First-principles data

DFT-r2SCAN predicts that La3Cd2C (space group P4132) has a root-mean-square band velocity at E_F of 2.32 10⁵ m/s.

DFT-r2SCAN gives monoclinic Na₃BO₃ (space group #14) a formation energy per atom of -2.1 eV per atom.

LCBOP (force field) gives cubic diamond (C) a volume of 6 Å^3/atom. Experiment gives it a volume of 5.67 Å³/atom (313 K, diffraction).

DFT-r2SCAN predicts that rhombohedral Ag₃ReO₅ (space group #148) has a calculated density of 6.47 g/cc, a signed distance to the hull of all other phases (positive above) of 129 meV/atom, a cohesive energy (E_coh) of 4.24 eV per atom and a N(E_F) of 0.10 per eV per atom.

DFT-r2SCAN predicts that rhombohedral InMo₆S₈ (space group #148) has a calculated density of 5.65 g/cc, a signed distance to the hull of all other phases (positive above) of 13 meV/atom, a cohesive energy (E_coh) of 4.76 eV per atom and a N(E_F) of 0.48 per eV per atom.

isotropic Eliashberg theory in r²SCAN gives PtCuSb (space group F-43m) an isotropic Eliashberg T_c of 3.2 K.

r²SCAN, from the optical spectrum gives tetragonal BaBiPoTe₂ (space group #129) a free-carrier plasma energy of 5.71 eV.

DFT-r2SCAN predicts that tetragonal CuPdPtS₃ (space group #115) has a net magnetic moment μ of 0.0 μ_B/atom.

G₀W₀@r²SCAN (with r²SCAN's spin-orbit coupling added) predicts that rhombohedral Sr₃P₂S₈ (space group #166) has a theoretical smallest direct gap from G0W0 with spin-orbit coupling of 3.16 eV and a theoretical energy difference between the lowest direct and fundamental quasiparticle gaps (G₀W₀ including spin–orbit coupling) of 0.00 eV.

r²SCAN+U gives rhombohedral AlMoO₃ (space group #148) a signed distance to the hull of all other phases (positive above) of 19 meV/atom.

DFT-PBE predicts that hexagonal ArCrI₃ (space group #194) has a calculated density of 3.18 g/cc, a signed distance to the hull of all other phases (positive above) of 4 meV/atom and a cohesive energy (E_coh) of 1.96 eV per atom.

DFT-r2SCAN gives NaLaO2 (space group R-3m) (remark: without LO-TO splitting) a highest-frequency Γ mode without LO–TO splitting of 425 cm^-1.

Vashishta (force field) predicts that zinc-blende InP (-1.5% uniaxial strain along [111]) has a volume of 25 Å^3/atom. Measurements on unstrained InP (F-43m) find a volume of 25.27 Å³/atom (diffraction).

DFT-r2SCAN gives tetragonal BeZnS₂ (space group #115) (+0.5% uniaxial strain along [100]) a theoretical lowest direct bandgap of 3.626 eV.

DFT-r2SCAN gives Sr3TbHg3Tl (space group R-3m) a calculated density of 8.55 g/cc, a signed distance to the hull of all other phases (positive above) of 24 meV/atom and a N(E_F) of 0.45 per eV per atom.

a learned potential, on a structure that the potential relaxed and DFT didn't gives rhombohedral Cu₆Se₅ (space group #166) a V_MLIP (MLIP-relaxed geometry, not DFT-relaxed) of 17.85 Å^3/atom, a formation energy from a machine-learning potential on its own relaxed structure without DFT relaxation of -0.053 eV per atom and a MLIP energy above competing phases (MLIP-relaxed structure, no DFT relaxation) of 156 meV/atom.